Calculated properties

## TaNbMo6 (space group P4/mmm), Hf substituting for Nb, 1 in 4
r2SCAN results
a-axis length: 4.508 angstrom
c lattice constant: 6.375 angstrom
⟨d⟩ from the doped site to its 8 NNs: 2.790 angstrom
relative variation of the volume per atom: 0.449 %

## germanium-I, substitutional Cd impurity (Cd_Ge), on 1 of 32 sublattice sites
r2SCAN results
a-axis length: 5.702 angstrom
⟨d⟩ from the doped site to its 4 NNs: 2.565 angstrom
relative variation of the volume per atom: 1.449 %

## platinum(IV) selenide (PtSe2) (space group P-3m1, #164)
r2SCAN results
a-axis length: 3.715 angstrom
c lattice constant: 5.840 angstrom
expt.: a = 3.732, c = 5.072 Å (CdI2 type)

## CeVO4 (space group I41/amd)
LDA results
a-axis length: 7.188 angstrom
c lattice constant: 6.347 angstrom
expt.: a = 7.399, c = 6.496 Å (zircon)

## SbI3Cl8 (space group P-1, #2)
r²SCAN+D3(BJ) results
a-axis length: 7.049 angstrom
unit-cell parameter b: 7.056 angstrom
c lattice constant: 7.697 angstrom
theoretical density: 3.470 g/cm^3
mean nearest-neighbour (NN) spacing: 2.423 angstrom
d_min(I–first shell): 2.357 angstrom
expt.: a = 7.09 Å (single crystal, single-crystal X-ray diffraction, on the paper's own axes)

## Li2MgSiTe4 (space group I-42m, #121)
r2SCAN results
a-axis length: 6.205 angstrom
c lattice constant: 12.62 angstrom
theoretical density: 3.941 g/cm^3
mean nearest-neighbour (NN) spacing: 2.617 angstrom
d_min(Li–first shell): 2.731 angstrom
maximum distance from Li to its first-shell neighbors: 2.731 angstrom

## GeSi7 (space group Pm, #6)
PBEsol results
a-axis length: 6.351 angstrom
unit-cell parameter b: 3.842 angstrom
c lattice constant: 6.654 angstrom
theoretical density: 2.753 g/cm^3
mean nearest-neighbour (NN) spacing: 2.351 angstrom
β (conventional cell): 90.00 deg

## CrB-type NiPr
r²SCAN+rVV10 results
a-axis length: 3.831 angstrom
unit-cell parameter b: 10.598 angstrom
c lattice constant: 4.305 angstrom
expt.: a = 3.831, b = 10.543, c = 4.369 Å (diffraction, on the paper's own axes)

## silicon tetrahydride (SiH4) (space group I-43m, #217), (111) in-plane biaxial strain of -1.6%
HSE06+D3 results
remark: doubtful: two programs disagree under rVV10
a-axis length: 5.152 angstrom

## V2MgO4 (space group Imma, #74), S atom occupying an O lattice site (S_O) (next to 2 Mg and 2 V), on 1 of 16 sublattice sites
r2SCAN results
a-axis length: 5.990 angstrom
unit-cell parameter b: 6.002 angstrom
c lattice constant: 8.502 angstrom
⟨d⟩ from the doped site to its 4 NNs: 2.309 angstrom
relative variation of the volume per atom: 4.052 %

## tialite (dialuminium titanium pentaoxide), Hf atom occupying a Ti lattice site (Hf_Ti), on 1 of 6 sublattice sites
HSE06 results
a-axis length: 3.588 angstrom
unit-cell parameter b: 9.372 angstrom
c lattice constant: 9.765 angstrom
⟨d⟩ from the doped site to its 6 NNs: 2.058 angstrom
relative variation of the volume per atom: 1.610 %

## Al3Ir2Fe (space group P4/mmm, #123)
PBEsol results
a-axis length: 2.935 angstrom
c lattice constant: 8.851 angstrom
theoretical density: 11.35 g/cm^3
mean nearest-neighbour (NN) spacing: 2.521 angstrom

## AuCl3 (space group P21/c), at 8 GPa
r²SCAN+D3(BJ) results
a-axis length: 5.813 angstrom
unit-cell parameter b: 10.07 angstrom
c lattice constant: 5.757 angstrom
theoretical density: 6.248 g/cm^3
mean nearest-neighbour (NN) spacing: 2.271 angstrom
d_min(Au–first shell): 2.253 angstrom
expt.: AuCl3 (P21/c): a = 6.57, b = 11.04, c = 6.44 Å (X-ray cell quoted from Acta Cryst. 11, on the paper's own axes); AuCl3 (P21/c) at ambient pressure: density 4.67 g/cm³

## ZnCd3SSe2Te (space group Cm), +1% uniaxial strain along [010]
HSE06 results
a-axis length: 14.25 angstrom
unit-cell parameter b: 4.312 angstrom
c lattice constant: 7.424 angstrom
theoretical density: 5.337 g/cm^3
mean nearest-neighbour (NN) spacing: 2.557 angstrom
d_min(Te–first shell): 2.665 angstrom

## Bi2ScS4Br (space group C2/m, #12)
HSE06 results
a-axis length: 12.70 angstrom
unit-cell parameter b: 3.830 angstrom
c lattice constant: 9.655 angstrom

## In4AuNi (space group P4/mmm, #123)
r2SCAN results
a-axis length: 4.450 angstrom
c lattice constant: 6.504 angstrom
theoretical density: 9.217 g/cm^3
mean nearest-neighbour (NN) spacing: 2.708 angstrom

## stannite HgCu2SiTe4 (space group I-42m, #121), at 1 GPa
HSE06 results
a-axis length: 6.116 angstrom
c lattice constant: 11.84 angstrom
theoretical density: 6.496 g/cm^3
mean nearest-neighbour (NN) spacing: 2.577 angstrom
d_min(Te–first shell): 2.528 angstrom
maximum distance from Te to its first-shell neighbors: 2.830 angstrom
expt.: HgCu2SiTe4 (stannite, I-42m) at ambient pressure: density 6.551 g/cm³ (300 K, X-ray); HgCu2SiTe4 (tetragonal, I-42m) at ambient pressure: a = 6.095 Å

## alpha-titanium aluminium carbide 312, (11-20) in-plane biaxial strain of -3%
r2SCAN results
a-axis length: 3.011 angstrom
c lattice constant: 18.07 angstrom
theoretical density: 4.457 g/cm^3
mean nearest-neighbour (NN) spacing: 2.178 angstrom
d_min(C–first shell): 2.032 angstrom
maximum distance from C to its first-shell neighbors: 2.184 angstrom
expt.: unstrained Ti3AlC2 (P63/mmc): a = 3.06, c = 18.66 Å (powder, X-ray diffraction); unstrained Ti3AlC2 (hexagonal MAX phase, P63/mmc): density 4.25 g/cm³ (theoretical density)

## InAgAuCo (space group I-4m2, #119), at 6 GPa
PBEsol results
a-axis length: 4.500 angstrom
c lattice constant: 6.086 angstrom
theoretical density: 12.90 g/cm^3
mean nearest-neighbour (NN) spacing: 2.716 angstrom

## NiMnBaP2 (space group I-4m2, #119)
r2SCAN results
a-axis length: 3.770 angstrom
c lattice constant: 12.71 angstrom
theoretical density: 5.754 g/cm^3
mean nearest-neighbour (NN) spacing: 2.444 angstrom
d_min(Ba–first shell): 3.333 angstrom
maximum distance from Ba to its first-shell neighbors: 3.770 angstrom

## Pb5S2I6 (space group C2/m, #12)
r2SCAN results
a-axis length: 14.741 angstrom
unit-cell parameter b: 4.489 angstrom
c lattice constant: 14.871 angstrom
unit cell parameter beta: 98.46 deg
expt.: a = 14.338, b = 4.437, c = 14.552 Å (single crystal, single-crystal X-ray diffraction, on the paper's own axes)

## Cu2La (space group P6/mmm, #191)
LAK results
a-axis length: 4.405 angstrom
c lattice constant: 3.941 angstrom
expt.: a = 4.346, c = 3.82 Å (300 K, powder X-ray diffraction)

## PbGe3 (space group P-4m2, #115)
r2SCAN results
a-axis length: 4.224 angstrom
c lattice constant: 6.074 angstrom
theoretical density: 6.513 g/cm^3
mean nearest-neighbour (NN) spacing: 2.560 angstrom
d_min(Ge–first shell): 2.515 angstrom
maximum distance from Ge to its first-shell neighbors: 2.693 angstrom

## V5Si (space group Cmmm, #65), at 1.5 GPa
r2SCAN results
a-axis length: 4.065 angstrom
unit-cell parameter b: 12.25 angstrom
c lattice constant: 3.114 angstrom
theoretical density: 6.057 g/cm^3
mean nearest-neighbour (NN) spacing: 2.530 angstrom
d_min(V–first shell): 2.498 angstrom

## Al2Ag3Sr (space group P6/mmm, #191), +3% [0001] uniaxial strain
r2SCAN results
a-axis length: 5.738 angstrom
c lattice constant: 4.394 angstrom
theoretical density: 6.166 g/cm^3
mean nearest-neighbour (NN) spacing: 2.845 angstrom
d_min(Ag–first shell): 2.752 angstrom
maximum distance from Ag to its first-shell neighbors: 2.869 angstrom

## chalcopyrite zinc tin diphosphide (space group I-42d, #122)
r2SCAN results
a-axis length: 5.650 angstrom
c lattice constant: 11.33 angstrom
theoretical density: 4.519 g/cm^3
mean nearest-neighbour (NN) spacing: 2.415 angstrom
average distance between P and its 4 nearest neighbours: 2.451 angstrom
expt.: a = 5.65, c = 11.3 Å (chalcopyrite, 298 K), density 4.52 g/cm³ (chalcopyrite, 298 K, X-ray)

## B2AsSb (space group R3m, #160), (0001) in-plane biaxial strain of +2.4%
r2SCAN results
a-axis length: 3.644 angstrom
c lattice constant: 17.36 angstrom
theoretical density: 5.448 g/cm^3
mean nearest-neighbour (NN) spacing: 2.144 angstrom
d_min(As–first shell): 2.065 angstrom
maximum distance from As to its first-shell neighbors: 2.203 angstrom

## niobium hemicarbide (Nb2C) (space group P-3m1, #164)
r2SCAN results
a-axis length: 3.132 angstrom
c lattice constant: 4.982 angstrom
theoretical density: 7.761 g/cm^3
mean nearest-neighbour (NN) spacing: 2.197 angstrom
average distance between Nb and its 3 nearest neighbours: 2.197 angstrom
expt.: a = 3.122, c = 4.964 Å (Mo2C type), density 7.85 g/cm³ (Mo2C type, x-ray)

## CsRbAuP (space group P21/m)
r2SCAN results
a-axis length: 6.379 angstrom
unit-cell parameter b: 6.580 angstrom
c lattice constant: 6.740 angstrom

## SrAl (space group Cmcm)
r2SCAN results
a-axis length: 4.916 angstrom
unit-cell parameter b: 12.13 angstrom
c lattice constant: 4.552 angstrom
theoretical density: 2.805 g/cm^3
mean nearest-neighbour (NN) spacing: 3.049 angstrom
expt.: SrAl (phase not stated): density 2.782 g/cm³ (X-ray density)

## PrCOB (Ca4PrO(BO3)3) (space group Cm, #8)
r2SCAN results
a-axis length: 8.139 angstrom
unit-cell parameter b: 16.001 angstrom
c lattice constant: 3.617 angstrom
unit cell parameter beta: 101.40 deg
expt.: a = 8.135, b = 16.067, c = 3.602 Å (295 K, powder XRD, on the paper's own axes)

## NiZrGe4 (space group P4/mmm, #123), (001) in-plane biaxial strain of +2%
r2SCAN results
a-axis length: 3.893 angstrom
c lattice constant: 7.146 angstrom
theoretical density: 6.753 g/cm^3
mean nearest-neighbour (NN) spacing: 2.521 angstrom
d_min(Ge–first shell): 2.457 angstrom
maximum distance from Ge to its first-shell neighbors: 2.998 angstrom